Crystal & Space group & Case & Method & Remark & Result & measured \\
\hline
BaRuInGa₂ intermetallic & P4/mmm, No. 123 & - & r²SCAN & - & shear elastic modulus 40.9 GPa; elastic modulus (E) 104 GPa; Poisson's ratio 0.27; crystal density 6.73 g cm⁻³; bulk modulus of elasticity 75.7 GPa; universal anisotropy index A^U 2.6 & - \\
CeB4O6(OH)2Cl & Cc & - & r2SCAN+U and HSE06 & - & ε_inf 2.83; ionic dielectric constant ε_ion 4.31; refractive index 1.68; birefringence Δn 0.039; optical reflectivity at photon energies below E_g 0.065; α_e 15.6 Å³ per formula unit & - \\
PtRhTe2 & R3m & - & r2SCAN+rVV10 & - & formation energy from the elements -0.3 eV atom⁻¹ & - \\
Nd₇VO₄Se₈ & Pbam, No. 55 & - & r²SCAN & - & V/N 23 Å³ per atom & volume 22.28 Å³/atom (diffraction) \\
yttrium rhodium germanide (Y₂RhGe) & P2₁/m, No. 11 & - & r²SCAN & - & EFG V_zz (Rh) 12.3 ×10²¹ V/m²; (V_xx − V_yy)/V_zz at the Rh site 0.02; EFG V_zz (Ge) -3.11 ×10²¹ V/m²; (V_xx − V_yy)/V_zz at the Ge site 0.21; absolute value of the nuclear quadrupole coupling constant of germanium 14.7 MHz; highest NQR transition frequency for Ge 2.45 MHz & - \\
NaBi intermetallic & P4/mmm, No. 123 & - & PBEsol + SOC & - & rms Fermi velocity 1.02 ×10⁶ m/s; ω_log 6.6 meV; Allen–Dynes root-mean-square phonon frequency ω_2 7.7 meV; λ⟨ω²⟩ 28 meV²; phonon energy at which the cumulative electron-phonon coupling λ(ω) reaches half its total 6.6 meV; maximum phonon energy 21 meV & - \\
lithium protactinium vanadium oxide (LiPaVO₅) & C2/c, No. 15 & - & HSE06 & - & max. abs. magnetic moment per V atom (within atomic spheres) 0.71 Bohr magnetons & - \\
CoNi5 & P-62m & -1% biaxial strain in the (0001) plane & PBEsol & - & density of states within about 0.2 eV of the Fermi energy 1.466 states/eV per atom; spin polarisation of the electronic states near the Fermi level -79.14 %; largest local magnetic moment (spin contribution) 1.763 Bohr magnetons; total energy per atom referenced to zero strain 3.135 meV/atom; average in-plane stress (tensile positive) -4.741 GPa & - \\
a-(In₂O₃)₀.₃₂₅(ZnO)₀.₃₄₄(SnO₂)₀.₃₃₁ & - & - & r2SCAN+rVV10 & a learned potential made the glass & harmonic phonon specific heat at 100 K 0.174 kJ/(kg K); harmonic phonon specific heat at 150 K 0.252 kJ/(kg K); harmonic phonon specific heat at 200 K 0.312 kJ/(kg K); harmonic phonon specific heat at 250 K 0.355 kJ/(kg K); harmonic phonon specific heat at room temperature 0.386 kJ/(kg K); harmonic phonon specific heat at 400 K 0.424 kJ/(kg K) & - \\
Bi₂Se₂S & Immm, No. 71 & - & r2SCAN+rVV10 & - & m*_h,b 0.083 m₀; hole effective mass along c 0.55 m₀; a-axis hole effective mass 0.99 m₀ & - \\
LaNi2In & Pmma & - & r²SCAN & - & absolute value of the nuclear quadrupole coupling constant of indium 116 MHz; highest NQR transition frequency for In 19.4 MHz & - \\
PdSe₂(001) on top of MoO₃(100) & - & - & r2SCAN+rVV10 with HSE06 band edges & - & valence band discontinuity ΔE_v (positive if higher in PdSe₂) 2.56 eV & - \\